When Ba3Rh2In3 [Cmcm] is calculated with r²SCAN, the ε1 at 633 nm is -4.1 and the ε2 at 633 nm is 16.

When RaMn2O(PO4)2 [C2] is calculated with r²SCAN+U, the site-projected magnetic moment of Mn is 3.29 μB.

When palladium tetrafluoride [Fdd2] (biaxial ε∥ = +1.6%, (001) plane) is calculated with r²SCAN (remark: doubtful), the average high-frequency dielectric constant is 4.088 and the static refractive index n(0) averaged over directions is 2.022.

We ran r²SCAN on BaSrLa4O8 [Pmc2_1] and found that its shear modulus is 41.8 GPa, its Young's modulus (Y) is 106 GPa, its Poisson ratio is 0.27, its mass per unit volume is 6.22 g/cm3, its bulk modulus is 69.1 GPa and its A^U is 0.58.

We ran r²SCAN on Rh3Ir [P4/mmm] and found that its C_abs/V of a small sphere in water (400–700 nm) is 6.3 μm²/μm³ and its C_abs/V of a small sphere in water (700–1350 nm) is 1.5 μm²/μm³.

We ran r²SCAN+U on Na3Co2MnO6 [C2/m] and found that its effective mass of electrons is 4.10 m_e.

When Ba3SeS2 [C2/c] is calculated with r²SCAN+rVV10, the number of 5p electrons per barium atom in filled states is 6.0, the mean energy of the filled barium 5p states measured from the valence band edge is -11.70 eV, the number of 4p electrons per selenium atom in filled states is 5.5, the mean energy of the filled selenium 4p states measured from the valence band edge is -0.72 eV, the number of 3p electrons per sulfur atom in filled states is 5.5 and the mean energy of the filled sulfur 3p states measured from the valence band edge is -0.86 eV.

When FrHgF4 [C2/c] is calculated with r²SCAN, the Fr-site Vzz is -6.02 ×10²¹ V/m² and the EFG asymmetry parameter η at the Fr site is 0.01.

When UAsTe [P4/nmm] (biaxial ε∥ = +4.5%, (001) plane) is calculated with AM05+SOC, the calculated VBM–CBM gap is 0.0 eV. In experiments on unstrained UAsTe (UGeTe type, I4/mmm), the band gap is 0 eV (metallic, no gap).

When Fe2RhO6 [P42/mnm] is calculated with r²SCAN+U, the spectral reflectance R(λ) at 450 nm is 31 %, the spectral reflectance R(λ) at 550 nm is 36 %, the spectral reflectance R(λ) at 633 nm is 38 % and the spectral reflectance R(λ) at 650 nm is 38 %.

We ran HSE06 on B2 ruthenium aluminide (biaxial ε∥ = -0.5%, (110) plane) and found that its calculated VBM–CBM gap is 0.0 eV. When unstrained RuAl (Pm-3m) is measured, the band gap is 0 eV (metallic, no gap).

We ran r²SCAN+rVV10 on Au(111) [Fm-3m] on top of GeTe(11-20) [R3m] and found that its minimum interfacial distance is 2.54 Å and its interfacial dipole shift is 0.641 eV.

We ran r²SCAN on Sc3Pd2Cu [P4/mmm] and found that its calculated VBM–CBM gap is 0.0 eV.

We ran r²SCAN+rVV10 on Bi5S8 [F-43m] and found that its saturation magnetization is 0.026 T and its degree of spin polarisation at the Fermi energy is 40 %.

When Ca3Al2Si3O12 [Ia-3d] is calculated with r²SCAN+D4, the static relative permittivity is 8. In the lab, it shows a static permittivity of 8.53 (grossular, 298 K).

We ran r²SCAN+rVV10 on technetium tetraiodide [P2/c] and found that its electron density-of-states effective mass is 2.6 m_e, its effective density of states for electrons at T = 300 K is 1e+20 cm^-3, its energy separation to the next conduction band of the same spin is 0.07 eV, its hole eff. mass is 3.0 m_e, its density of states effective mass of holes is 4.4 m_e and its VB effective density of states at 300 K is 2.3e+20 cm^-3.

We ran r²SCAN on the Be-Mg pair (Be_Si–Mg_Si) in 4H-silicon carbide [P6_3mc] and found that its complex binding energy (energy released on pairing) for Be_Si⁰ + Mg_Si⁰ → (Be_Si–Mg_Si)⁰ is 0.58 eV, its complex binding energy (energy released on pairing) for Be_Si¹⁻ + Mg_Si⁰ → (Be_Si–Mg_Si)¹⁻ is 0.35 eV, its complex binding energy (energy released on pairing) for Be_Si¹⁻ + Mg_Si¹⁻ → (Be_Si–Mg_Si)²⁻ is -0.03 eV and its complex binding energy (energy released on pairing) for Be_Si²⁻ + Mg_Si¹⁻ → (Be_Si–Mg_Si)³⁻ is -0.43 eV.

When a Na3In2(PO4)3(010) slab [C2/c] (half a plane of Na2O4 termination above Na, from the bulk band edges) is calculated with HSE06, the surface ionization energy is 8.0 eV.

When ScZr3Mo8 [R3m] is calculated with r²SCAN, the mean Bader basin volume V_Bader of Sc is 11.1 Å^3, the mean Bader basin volume V_Bader of Zr is 15.1 Å^3 and the mean Bader basin volume V_Bader of Mo is 20.2 Å^3.

When amorphous Mg50Si50 oxynitride with 40% N is calculated with r²SCAN+rVV10 (remark: a learned potential made the glass), the ⟨Z*⟩ of Mg is 2.03 e, the ⟨Z*⟩ of N is -2.22 e, the ⟨Z*⟩ of O is -1.89 e and the ⟨Z*⟩ of Si is 3.01 e.

We ran r²SCAN on InAl3Ga2N6 [Cm] (biaxial ε∥ = -1.5%, (001) plane) and found that its lowest optical phonon frequency at Γ (imaginary shown as negative) is 143.0 cm-1, its average high-frequency dielectric constant is 4.963 and its static refractive index n(0) averaged over directions is 2.228.

When the 193Ir Mössbauer spectrum of IrPSe [P2_1/c] is calculated with r²SCAN, the Ir Mössbauer isomer shift with respect to iridium metal is 0.11 mm/s.

We ran HSE06 on Ta3In [P4/mmm] and found that its density of states N(E) averaged over approximately EF ± 0.2 eV is 0.399 states/eV per atom and its ⟨vF⟩ is 4.806 10⁵ m/s.

When Sc5SeS5 [C2/m] is calculated with r²SCAN, the worst-axis ρ0λ is 27.2 ×10⁻¹⁶ Ω m².